Simulation summary

[MACE-MPA-0 (machine-learned potential)] tetragonal ScCr2Si2 in I4/mmm, No. 139 (remark: not the ground state): volume = 14 Å³ per atom
[optB86b-vdW] hexagonal TaPdGe in P63mc, No. 186: volume = 16 Å³ per atom
[DFT (LDA)] tetragonal Ir2CoNi in I-4m2, No. 119: volume = 12 Å³ per atom
[DFT-PBEsol] tetragonal Ti2NbSi in P42/n, No. 86: volume = 16 Å³ per atom
[PET-MAD-S 1.6 (machine-learned potential)] orthorhombic Ti3C in Immm, No. 71: volume = 15 Å³ per atom
[DFT-PBEsol] monoclinic Hf2TiMoN4 in P2/m, No. 10: volume = 11 Å³ per atom
[r2SCANh] double perovskite Ba2ZnWO6: volume = 13 Å³ per atom; vs measured: volume 13.37 Å³/atom (diffraction)
[DFT-r2SCAN] Bi4O4S3 in Amm2: volume = 19 Å³ per atom
[r2SCAN+rVV10] CuScTe2 in P3m1: volume = 26 Å³ per atom
[DFT-r2SCAN] trigonal MoNi3Si5 in P3m1, No. 156: volume = 13 Å³ per atom
[mBEEF] tetragonal ZrIr2Co in P4/mmm, No. 123, under biaxial strain of -1.2% in the (100) plane: volume = 14 Å³ per atom
[r2SCAN+D3(BJ)] triclinic C16H4Cl4N4 in P-1, No. 2, at 1.5 gigapascals: volume = 11 Å³ per atom; vs measured: C16H4Cl4N4 (P-1) at ambient pressure: volume 12.89 Å³/atom (296 K, diffraction)
[r2SCAN+rVV10] triclinic IO3 in P-1, No. 2: volume = 13 Å³ per atom
[DFT-r2SCAN] monoclinic MnFeS3 in P21/m, No. 11: volume = 17 Å³ per atom
[rev-vdW-DF2] AgNCS in P21/m: volume = 18 Å³ per atom; vs measured: AgNCS (C2/c): volume 18.00 Å³/atom (293 K, diffraction)
[DFT-r2SCAN] monoclinic MgPdSi2 in P21/m, No. 11: volume = 16 Å³ per atom
[r2SCAN+D3(BJ)] hexagonal ZrNbMo2S8 in P-6m2, No. 187: volume = 19 Å³ per atom
[DFT-r2SCAN] monoclinic Ca2Pd2Ru2SiGe3 in C2, No. 5: volume = 18 Å³ per atom
[DFT (LDA)] orthorhombic Ir2CuNiAl4 in C222, No. 21: volume = 13 Å³ per atom
[r2SCAN+rVV10] PbLa2Br8 in C2/m: volume = 33 Å³ per atom
[DFT-r2SCAN] orthorhombic TiIr5 in Cmmm, No. 65: volume = 14 Å³ per atom
[DFT-r2SCAN] MgAg3Zn4 in Immm: volume = 16 Å³ per atom
[HISS+SOC] hexagonal Ti6AgSb2 in P-62m, No. 189: volume = 18 Å³ per atom
[r2SCAN+U] monoclinic MnNb3O8 in Cm, No. 8: volume = 14 Å³ per atom
[DFT-r2SCAN] tetragonal LuFe2Si2 in I4/mmm, No. 139: volume = 14 Å³ per atom
[N12] SiO2 in P6322: volume = 16 Å³ per atom; vs measured: SiO2 (P3221): volume 12.55 Å³/atom (diffraction)
[MACE-MPA-0 (machine-learned potential)] rhombohedral In2Al3Sb5 in R-3m, No. 166: volume = 26 Å³ per atom
[DFT-HSE06] orthorhombic CsBiMn4Te3 in Amm2, No. 38: volume = 38 Å³ per atom
[r2SCAN+rVV10] tetragonal AgMn2InTe4 in I-42m, No. 121: volume = 32 Å³ per atom
[r2SCAN+U] orthorhombic CoIn11W12O48 in Cmmm, No. 65: volume = 12 Å³ per atom
[PET-OMat-S+D3(BJ) (machine-learned potential)] hexagonal CHCl3 in P63, No. 173, at 3 gigapascals: volume = 17 Å³ per atom
[r2SCAN+rVV10] rhombohedral MnSe2 in R-3m, No. 166: volume = 22 Å³ per atom; vs measured: MnSe2 (Pa-3): volume 22.02 Å³/atom (diffraction)